DFT results

r²SCAN+rVV10 predicts that Al3AsSe3 in Cm has a rigidity modulus of 28.4 GPa, a Young's modulus of 70.9 GPa, a Poisson's ratio (μ) of 0.25, a crystal density of 3.86 g cm⁻³, a hydrostatic bulk modulus of 46.7 GPa and an elastic anisotropy index Aᵁ of 0.95.

DFT-r2SCAN predicts that MgNiIn in Fddd has a C11 of 167 GPa, a C12 of 66.3 GPa, a C13 of 49.6 GPa, a C22 of 151 GPa, a C23 of 39.8 GPa and a C33 of 160 GPa.

r²SCAN+rVV10 predicts that rock-salt MgO(100) on orthorhombic SrHfO3(101), lattice match 2 has an ideal work of separation (W_sep) of 2.00 J/m2, a smallest cross-interface atomic separation of 2.10 Å and an interfacial dipole of -0.430 eV.

DFT-r2SCAN gives the (110) surface of CuBSe2 in C2/m (ending in half a plane of Cu over B) an outward relaxation of surface Cu atoms relative to the slab center of -1.92 Å.

DFT-r2SCAN gives Sc3Pd in Immm a bare conduction-electron plasma energy Ep of 4.02 eV, a minimum unscreened plasma energy over polarizations of 3.74 eV, a position of the lowest plasmon resonance of 7.44 eV, a LSPR quality factor −ε′/ε″ (λ = 633 nm) of 0.23, a fraction of incident sunlight absorbed by an opaque specimen of 43 % and a daylight transmittance of a 10 nm film of 33 %.

DFT-r2SCAN predicts that NaAlMo2O8 in C2/c has a per-axis rms displacement of Na atoms from equilibrium at 0 K of 0.074 Å, a per-axis rms displacement of Al atoms from equilibrium at 0 K of 0.046 Å, a per-axis rms displacement of Mo atoms from equilibrium at 0 K of 0.036 Å and a per-axis rms displacement of O atoms from equilibrium at 0 K of 0.064 Å.

DFT-r2SCAN predicts that Sc6Al2C in Fm-3m has a magnetic moment per atom of 0.00 μ_B/atom.

DFT-r2SCAN predicts that Cu2CdGeS4 in I-42m has an ordinary index of refraction no (E ⊥ c) of 2.817 and a refractive index for light polarized along the c axis of 2.926.

DFT-PBEsol predicts that GdNi2P2 in I4/mmm has a room-temperature resistivity of 19.0 micro-ohm cm.

r²SCAN shifted to the HSE06 gap gives CuZnGaSe3 in Cm a calculated optical absorption onset relative to Eg of 0.12 eV, an optical absorption edge at 10 μm⁻¹ (direct transitions only) of 2.55 eV, an absorption coefficient at 589 nm from direct transitions of 7.0 per μm and an ideal solar cell efficiency η (thickness L = 0.5 μm, direct absorption) of 28.8 %.

DFT-r2SCAN gives LiSrSnN in I4mm an absorptive part of the interband relative permittivity at 3 eV of 6.2 and an absorptive part of the interband relative permittivity at 5 eV of 7.4.

DFT-r2SCAN gives spinel ZnAl2Se4 a per-axis rms displacement of Zn atoms from equilibrium at 0 K of 0.047 Å, a per-axis rms displacement of Al atoms from equilibrium at 0 K of 0.054 Å and a per-axis rms displacement of Se atoms from equilibrium at 0 K of 0.040 Å.

r²SCAN with HSE06 band edges predicts that ScAl3 on c-BN(001) (remark: this method failed its lab check) has a barrier height ΦBn of 2.90 eV and a barrier height ΦBp of 2.88 eV.

DFT-r2SCAN gives Sc4GeSbTe2 in P2/m a worst-axis ρ0λ of 28.3 ×10⁻¹⁶ Ω m².

DFT-r2SCAN gives CaMgAg6 in Pmm2 a rigidity modulus of 23.0 GPa, a Young's modulus of 62.2 GPa, a Poisson's ratio (μ) of 0.35, a crystal density of 7.81 g cm⁻³, a hydrostatic bulk modulus of 69.3 GPa and an elastic anisotropy index Aᵁ of 0.21.

r²SCAN+rVV10 gives NaSnN in P63mc (T = 300 K) a lattice thermal conductivity of 16 W/mK, a κL (isotopically pure) of 17 W/mK, a lattice thermal conductivity at a grain size of 100 nm of 10 W/mK, a thermal diffusivity of the lattice of 7.6 mm²/s, an isochoric heat capacity Cv of 2.07 MJ/(m³ K) and an anharmonic phonon linewidth as a percentage of phonon frequency (weighted by heat capacity) of 1.1.

r²SCAN+rVV10 predicts that the La2Ni2O5 (110) surface in P42/m (9.3 Å thick film) has a surface ionization potential of 2.69 eV.

AM05 predicts that Rb2FeO4 in Cmcm (spin polarization neglected) has a cell volume per atom of 19.6 Å³ per atom.

r²SCAN + spin-orbit coupling gives Y3InO6 in Cmc21 a magnitude of the valence-band spin splitting of 11 meV and a conduction-band spin splitting Δc of 0.00 meV.

DFT-r2SCAN predicts that Hf5Al3N in P63/mcm has a perceptual lightness L* of 78, a color coordinate a* of 1, a b* of 7 and a C* (CIELAB color) of 7.

DFT-HSE06 gives Ti2Pt2InSb in I-42d a calculated band-gap energy of 1.28 eV.

DFT-HSE06 gives CsKAg4Te2Se in P4/nmm a calculated band-gap energy of 1.02 eV.

DFT-r2SCAN predicts that V4Ga2N in I41/amd has a magnetic moment per atom of 0.34 μ_B/atom.

DFT-r2SCAN gives ScIr3B in Pbam a cell volume per atom of 13.6 Å³ per atom. Experiment gives ScIr3B (Pm-3m) a volume of 12.79 Å³/atom (diffraction).

DFT-r2SCAN predicts that Hf2Co in Fd-3m has an average Bader volume of Hf of 16.6 Å3 and an average Bader volume of Co of 20.3 Å3.

DFT-r2SCAN predicts that Y6Al2C in Fm-3m has a C11 of 113 GPa, a C12 of 35.6 GPa and a C44 of 50.8 GPa.

DFT-r2SCAN predicts that DyMoB4 in Pbam has a K/μ of 1.11, a longitudinal speed of sound of 7.89 km/s, a vt of 5.05 km/s, a mean acoustic wave velocity of 5.55 km/s, a characteristic Debye temperature Θ of 753 K and a κph,min of 2.1 W/mK.

DFT-r2SCAN predicts that Ir2PdZn8 in Immm has an EFG Vzz (Pd) of -2.08 ×10²¹ V/m², an asymmetry parameter of the electric field gradient at Pd of 0.53, a magnitude of the Pd quadrupole coupling constant of 33.2 MHz and a highest-frequency Pd NQR line of 9.48 MHz.

r²SCAN+U gives Ag2FeO4 in Fddd a μ0M of 0.50 T and a spin polarization at the Fermi level of -97 %.

r²SCAN+rVV10 predicts that TiSn2As4 in P21/m has a crystal density of 6.61 g cm⁻³, an energy above the lowest-energy combination of other phases of 102 meV/atom, an E_coh per atom of 3.71 eV per atom and an electronic DOS g(EF) of 0.33 per eV per atom.

DFT-r2SCAN predicts that CoIn3 in P42/mnm has a calculated band-gap energy of 0.00 eV.

r²SCAN + spin-orbit coupling predicts that PbMnVCl6 in P-31c has a magneto-crystalline anisotropy energy density K_MCA of -0.19 MJ/m³ and a MCA energy of -0.13 meV per magnetic atom.